Simulation summary

HSE06 hybrid DFT run on K₂PtI₂Br₄ in I4/mmm finished: computed direct band gap = 1.54 eV, computed band gap in the presence of spin-orbit coupling = 1.24 eV, computed Eg^dir (with SOC) = 1.56 eV
HSE06 hybrid DFT run on Na₆ZnCl₈ in Fm3̄m finished: computed direct band gap = 5.89 eV, computed band gap in the presence of spin-orbit coupling = 5.89 eV
HSE06 hybrid DFT run on Na₄ScSbO₆ in C2 finished: computed direct band gap = 4.96 eV, computed band gap in the presence of spin-orbit coupling = 4.85 eV, computed Eg^dir (with SOC) = 4.96 eV
HSE06 hybrid DFT run on Ni₃Sn(PO₄)₄ in Pm finished: computed direct band gap = 0.85 eV
HSE06 hybrid DFT run on Y₃VO₇ in C222₁ finished: computed direct band gap = 3.03 eV, computed band gap in the presence of spin-orbit coupling = 2.93 eV
HSE06 hybrid DFT run on AgZnGaS3 in Cm finished: computed direct band gap = 1.98 eV
HSE06 hybrid DFT run on Na₃PrNd₂Te₆ in C2/m (remark: 4f levels left out) finished: computed direct band gap = 2.26 eV, computed band gap in the presence of spin-orbit coupling = 1.42 eV, computed Eg^dir (with SOC) = 2.13 eV
HSE06 hybrid DFT run on cadmium hydroxychloride (Cd(OH)Cl) in P3m1 finished: computed direct band gap = 4.21 eV, computed band gap in the presence of spin-orbit coupling = 3.94 eV
HSE06 hybrid DFT run on Sr₆ScAl(BO₃)₆ in R3̄ finished: computed direct band gap = 6.93 eV, computed band gap in the presence of spin-orbit coupling = 6.90 eV
HSE06 hybrid DFT run on TeSeO4 in P21 finished: computed direct band gap = 4.56 eV
HSE06 hybrid DFT run on aluminum vanadate (AlVO₄) in P2/c finished: computed direct band gap = 2.86 eV, computed band gap in the presence of spin-orbit coupling = 2.80 eV
HSE06 hybrid DFT run on ordered Ba₀.₅Sr₀.₅C₂ in C2 finished: computed direct band gap = 3.50 eV, computed band gap in the presence of spin-orbit coupling = 3.31 eV
HSE06 hybrid DFT run on CsPuHBr₆ in P1 finished: computed direct band gap = 2.10 eV
HSE06 hybrid DFT run on IrAsSe in Pca21 finished: computed direct band gap = 2.67 eV, computed band gap in the presence of spin-orbit coupling = 1.90 eV, computed Eg^dir (with SOC) = 2.67 eV
HSE06 hybrid DFT run on NaAc(CN₂)₂ in I422 finished: computed direct band gap = 4.87 eV, computed band gap in the presence of spin-orbit coupling = 4.59 eV, computed Eg^dir (with SOC) = 4.88 eV
HSE06 hybrid DFT run on CaAl2O4 in P21/m finished: computed direct band gap = 6.92 eV, ρ_calc = 3.64 g cm⁻³, formation energy ΔEcp relative to the most competing phases = 0 meV/atom [lab value: CaAl2O4 (P21/c): density 2.98 g/cm³ (printed as relative density)]
HSE06 hybrid DFT run on FrMnF₃ in R3̄m finished: computed direct band gap = 4.86 eV, computed band gap in the presence of spin-orbit coupling = 4.86 eV
HSE06 hybrid DFT run on C₁₂H₁₄N₂O₄Zn in P1̄ finished: computed direct band gap = 2.57 eV, computed band gap in the presence of spin-orbit coupling = 2.57 eV
HSE06 hybrid DFT run on C18H28N2O9 in C2 finished: computed direct band gap = 5.40 eV, computed band gap in the presence of spin-orbit coupling = 5.36 eV
HSE06 hybrid DFT run on Fr₂NaAcCl₆ in Fm3̄m finished: computed direct band gap = 6.26 eV, computed band gap in the presence of spin-orbit coupling = 6.23 eV, computed Eg^dir (with SOC) = 6.23 eV
r2SCAN+rVV10 run on Ba₂CeMnS₅ in Cmc2₁ finished: computed direct band gap = 0.55 eV
HSE06 hybrid DFT run on quadruple perovskite YCu₃Co₄O₁₂ finished: computed direct band gap = 2.19 eV, computed band gap in the presence of spin-orbit coupling = 2.16 eV
HSE06 hybrid DFT run on ZnGa3ON3 in Pmn21 finished: computed direct band gap = 2.78 eV
HSE06 hybrid DFT run on Sr6Ru3O14 in P3 finished: computed direct band gap = 1.21 eV
HSEsol run on Ag3Sn3Ge2As6 in I-43m finished: computed direct band gap = 1.27 eV, computed band gap in the presence of spin-orbit coupling = 1.24 eV, ρ_calc = 6.39 g cm⁻³, formation energy ΔEcp relative to the most competing phases = 33 meV/atom
HSE06 hybrid DFT run on lithium peroxide (Li₂O₂) in R3m finished: computed direct band gap = 4.18 eV, computed band gap in the presence of spin-orbit coupling = 4.16 eV [lab value: Li2O2 (P63/mmc): optical gap 3.0 eV (powder, 295 K, UV/Vis diffuse reflectance)]
HSE06 hybrid DFT run on K₃Ba₂US₆ in C2/m finished: computed direct band gap = 2.80 eV
r2SCAN+rVV10 run on RuBi₄Br₂ in C2/m finished: computed direct band gap = 0.58 eV, computed band gap in the presence of spin-orbit coupling = 0.62 eV
HSE06 hybrid DFT run on RbLi₂Bi₂SbSe₃S₃ in C2/m finished: computed direct band gap = 1.92 eV, computed band gap in the presence of spin-orbit coupling = 1.31 eV
r2SCAN meta-GGA run on Pb2InTaO6 in C2/m finished: computed direct band gap = 2.82 eV, computed band gap in the presence of spin-orbit coupling = 2.43 eV
r2SCAN+rVV10 run on C₁₂H₁₆Br₂N₄NiO₄ in P2₁/c finished: computed direct band gap = 2.35 eV
r2SCAN meta-GGA run on Ba₂UO₂(PO₄)₂ in P1̄ finished: computed direct band gap = 2.52 eV, computed band gap in the presence of spin-orbit coupling = 2.29 eV